niobium arsenide (NbAs) in I4$_{1}$md, no. 109 / r2SCAN meta-GGA / mean linear thermal expansion coefficient at 300 K 6.352 10⁻⁶/K / mean Grüneisen parameter at 300 K 1.503 / heat capacity at constant pressure at 300 K 46.16 J/(mol K) / entropy at 298.15 K 54.80 J/(mol K) [expt.: heat capacity 46.08 J/(mol K) (Weyl semimetal phase, single crystal, 300 K, thermal relaxation calorimetry)]
Y$_{8}$ZnSe$_{4}$S$_{3}$ in R-3m, no. 166 / r2SCAN meta-GGA / energy above hull 9 meV/atom / cohesive energy 5.26 eV/atom / states at Fermi level 0.49 per eV per atom / unenhanced Sommerfeld coefficient 18.2 mJ/(mol K²) / density 5.35 g/cm³
Y$_{5}$Sc$_{5}$Si$_{6}$ in Amm2, no. 38 / r2SCAN meta-GGA / energy above hull 9 meV/atom / cohesive energy 5.09 eV/atom / states at Fermi level 0.58 per eV per atom / unenhanced Sommerfeld coefficient 22.1 mJ/(mol K²) / density 3.95 g/cm³
Mn$_{3}$Pd$_{5}$ in Cmmm, no. 65 / r2SCAN meta-GGA / density at 300 K 9.63 g/cm³ / static bulk modulus 148 GPa / bulk modulus at 0 K 146 GPa / bulk modulus at 300 K 140 GPa / heat capacity at constant pressure at 300 K 197.6 J/(mol K) / specific heat at 300 K 0.283 J/(g K)
Ag$_{2}$Ga$_{2}$TeSe$_{3}$ in C2, no. 5 / r2SCAN+rVV10 / vibrational entropy (50 K) 67.2 J/(mol K) / vibrational entropy (100 K) 146.4 J/(mol K) / vibrational entropy (200 K) 260.8 J/(mol K) / vibrational entropy (298 K) 335.2 J/(mol K) / vibrational entropy (600 K) 472.0 J/(mol K) / vibrational entropy (1000 K) 572.8 J/(mol K)
Ag$_{2}$Au$_{6}$Sn in C2/m, no. 12 / r2SCAN meta-GGA / energy above hull 54 meV/atom / cohesive energy 3.31 eV/atom / states at Fermi level 0.23 per eV per atom / unenhanced Sommerfeld coefficient 4.95 mJ/(mol K²) / density 15.29 g/cm³ / formation energy with spin-orbit coupling -0.016 eV/atom
Ta$_{5}$W$_{4}$Ru in P4/mmm, no. 123 / r2SCAN meta-GGA / energy above hull 13 meV/atom / cohesive energy 7.99 eV/atom / states at Fermi level 0.47 per eV per atom / unenhanced Sommerfeld coefficient 11.1 mJ/(mol K²) / density 17.43 g/cm³ / formation energy with spin-orbit coupling -0.200 eV/atom
Ni$_{6}$Pt$_{5}$Cu in Immm, no. 71 / r2SCAN meta-GGA / energy above hull 27 meV/atom / cohesive energy 5.12 eV/atom / states at Fermi level 1.13 per eV per atom / unenhanced Sommerfeld coefficient 32.0 mJ/(mol K²) / density 15.04 g/cm³ / formation energy with spin-orbit coupling -0.094 eV/atom
Mg in Im-3m / r2SCAN meta-GGA / isochoric heat capacity (50 K) 6.1 J/(mol K) / isochoric heat capacity (100 K) 15.0 J/(mol K) / isochoric heat capacity (200 K) 21.6 J/(mol K) / isochoric heat capacity (298 K) 23.3 J/(mol K) / isochoric heat capacity (600 K) 24.5 J/(mol K) / isochoric heat capacity (1000 K) 24.8 J/(mol K) [expt.: Mg (hcp, P63/mmc): heat capacity 24.89 J/(mol K) (298.15 K)]
MoSi2-type FeAl2 in I4/mmm / PET-OMAD-S (machine-learned potential) / lowest optical phonon at the zone centre (negative if imaginary) 258.9 cm⁻¹ / mean linear thermal expansion coefficient at 300 K 11.21 10⁻⁶/K / thermal expansion coefficient across the c axis at 300 K 13.65 10⁻⁶/K / thermal expansion coefficient along the c axis at 300 K 6.343 10⁻⁶/K / mean Grüneisen parameter at 300 K 1.738 / heat capacity at constant pressure at 300 K 65.10 J/(mol K) [expt.: FeAl2 (phase not stated): linear thermal expansion coefficient 11.2 10⁻⁶/K (293 K)]
Pd$_{2}$AgSn in Fm-3m, no. 225 / r2SCAN meta-GGA / energy above hull 18 meV/atom / cohesive energy 3.96 eV/atom / states at Fermi level 0.36 per eV per atom / unenhanced Sommerfeld coefficient 3.40 mJ/(mol K²) / density 10.92 g/cm³ / formation energy with spin-orbit coupling -0.373 eV/atom
SmNi2Ge2 in I4/mmm / r2SCAN meta-GGA / energy above hull 0.0 meV/atom / states at Fermi level 0.63 per eV per atom / unenhanced Sommerfeld coefficient 7.50 mJ/(mol K²) / density 8.41 g/cm³